magnesium oxide in No. 225, biaxially strained by -1.5% in the (001) plane by GW (G0W0 from PBE) → calculated band gap 7.36 eV [experiment: unstrained MgO (rock salt, Fm-3m): band gap 7.7 eV]
α-gallium nitride, biaxially strained by -3% in the (0001) plane by PBEsol → calculated smallest direct gap 1.948 eV [experiment: unstrained GaN (hexagonal, P63mc): band gap 3.4 eV]
ordered Mg0.5Hg0.5F2 in No. 65 by r2SCAN → magnetic moment 0.00 μB/atom
rock-salt cesium hydride in No. 225 by GW (G0W0 from PBE) → calculated smallest direct gap 4.235 eV [experiment: band gap 4.4 eV (at zero pressure)]
L12 TiPd3, ε_[001] = -1.6%, uniaxial by MEAM (force field) → energy relative to the unstrained cell 0.820 meV/atom, uniaxial stress, positive in tension -1.058 GPa
Ra4Hg in No. 87 by linear response in PBEsol → electron-phonon coupling λ 0.56
rhombohedral perovskite lanthanum chromite by r2SCAN (remark: doubtful) → calculated smallest direct gap 1.890 eV [experiment: LaCrO3 (orthorhombic, Pnma): optical gap 3.4 eV (optical measurement)]
ThNiAs2 in No. 129 by r2SCAN (remark: the magnetic order is undecided) → magnetic moment 0.07 μB/atom
LiNbN2 in No. 109 by r2SCAN+rVV10 → density 5.07 g/cm³, energy above competing phases 25 meV/atom, cohesive energy 5.65 eV/atom
NaIrS2 in No. 194 by r2SCAN → volume 18.2 Å³/atom
lithium iodide in No. 164 by r2SCAN+rVV10 → density 3.47 g/cm³, cohesive energy 2.88 eV/atom [experiment: LiI (Fm-3m): cohesive energy 130 kcal/mol (heat of vaporization); LiI (cubic, Fm-3m): density 4.076 g/cm³]
Na2S2O5 in P21/m by r2SCAN → volume 13.8 Å³/atom [experiment: Na2S2O5 (P21/c): volume 14.71 Å³/atom (153 K, diffraction)]